First-principles data

Calculations on calcium-site sodium (NaCa) in In3Ca (P63/mmc, No. 194) (1 of 6 replaced) with DFT-r2SCAN yield a lattice parameter a of 6.718 angstrom, a lattice parameter c of 5.277 angstrom, an average distance from the dopant site to its 12 nearest neighbors of 3.302 angstrom and a change in average atomic volume of -0.499 %.
When ZnS2C2O6F6 (R-3) is measured, a = 4.979, c = 31.317 Å (synchrotron X-ray powder diffraction). With r2SCAN+D3(BJ), we obtain for ZnS2C2O6F6 (R-3, No. 148) a lattice parameter a of 4.875 angstrom, a lattice parameter c of 30.68 angstrom, a ρ of 2.868 g/cm³ and a mean nearest-neighbor separation of 1.434 angstrom.